Calculated properties

Compound, Symmetry, System, Method, Remark, Result, experimental value
ErRh2Si2, I4/mmm, -, DFT (r2SCAN), -, number of electrons in occupied 5d states per Er atom 2.1; occupied Er 5d band centre relative to EF -3.08 eV; number of electrons in occupied 4d states per Rh atom 8.4; occupied Rh 4d band centre relative to EF -3.51 eV; number of electrons in occupied 3p states per Si atom 2.8; occupied Si 3p band centre relative to EF -4.13 eV, -
Ti, Cccm, -, OFR2, -, cell volume per atom 16.9 Å³/atom, Ti (P63/mmc): volume = 17.66 Å³/atom (diffraction)
Li2SnF6, P-31m, -, r²SCAN shifted to the HSE06 gap, -, refractive index n (λ → ∞) 1.46; high-frequency relative permittivity 2.12; index of refraction n for 589 nm light 1.46; long-wavelength Δn 0.001; refractive-index anisotropy at 589 nm 0.001; Abbe number 94, -
TiCrPd14, P4/mmm, -, DFT (r2SCAN), -, average Bader volume per Ti atom 9.3 Å^3; average Bader volume per Cr atom 10.4 Å^3; average Bader volume per Pd atom 15.5 Å^3, -
CsK2ReO4, I-4, -, DFT (r2SCAN), -, E_above_hull 28 meV atom⁻¹; crystal binding energy relative to isolated atoms 4.47 eV per atom; density 4.60 g/cm3; formation energy per atom including spin-orbit coupling -1.801 eV per atom, -
CuCoF5, C2/c, -, r²SCAN+U, -, shear modulus 26.4 GPa; Young's modulus 63.8 GPa; Poisson's ratio 0.21; density 4.12 g/cm3; hydrostatic bulk modulus 34.1 GPa; universal anisotropy 8.5, -
BaTeF6, Fdd2, -, DFT (r2SCAN), signs depend on the cell's orientation, piezo coefficient d15 7.9 pC/N; piezo coefficient d24 -1.4 pC/N; piezo coefficient d31 -1.3 pC/N; piezo coefficient d32 -1.9 pC/N; piezo coefficient d33 18.4 pC/N, -
SrSi7P10, P1, -, HSE06 with spin–orbit coupling, -, intrinsic Seebeck coefficient at 900 K -576 uV/K, -
Sc4Pt2Au, R-3m, -, DFT (r2SCAN), -, imaginary part of the interband dielectric function at 3 eV 5.4; imaginary part of the interband dielectric function at 5 eV 8.9, -
BaRu2O6, P-31m, -, DFT (r2SCAN), -, thermal pressure slope ∂Pth/∂T along a at 300 K 0.83 MPa/K; temperature derivative of thermal pressure in the b direction at 300 K 0.83 MPa/K; thermal pressure coefficient along the c axis at 300 K 1.2 MPa/K, -
cubic barium selenide (100) deposited on cubic calcium fluoride (111), -, -, r²SCAN+rVV10 with HSE06 band edges, -, Ev(BaSe) - Ev(CaF2) 4.95 eV; Ec(BaSe) - Ec(CaF2) -1.88 eV, -
KCaSiO3(OH), P21, -, DFT (r2SCAN), -, silicon electric field gradient (Vzz) 3.64 ×10²¹ V/m²; electric field gradient asymmetry η at the silicon nucleus 0.35, -
hexagonal MoP, -, shear strain of +1.5% between the [0001] and [11-20] directions, PET-MAD-S 1.6 (machine-learned potential), -, lowest q = 0 optical phonon frequency ν_opt (minus sign if imaginary) 336.2 cm^-1, -
GdAl(BO3)2, Ibam, temperature: 300, DFT (r2SCAN), -, "r2SCAN BTE 4ph share of heat-carrying phonon scattering at T = 300 K 7.2 %; Λ at κ_cum/κL = 0.5 (r2SCAN phonon BTE, 300 K) 25.2 nm", -
Y(NO3)3, P21/c, valence-band holes, r²SCAN with spin–orbit coupling, "The holes are so heavy that they may hop rather than move in bands, which the calculation assumes", "S (600 K, doping 1e+18 cm⁻³) 802 uV/K; S (600 K, doping 1e+19 cm⁻³) 604 uV/K; S (600 K, doping 1e+20 cm⁻³) 405 uV/K; S (600 K, doping 1e+21 cm⁻³) 205 uV/K", -
high-temperature monoclinic CrI3, -, temp. 300 K, r²SCAN+U+rVV10, -, median group speed of heat-carrying modes in the direction of best heat conduction 1.2 km/s; median relaxation time τ of the heat carriers in the direction of maximum thermal conductivity 16 ps, -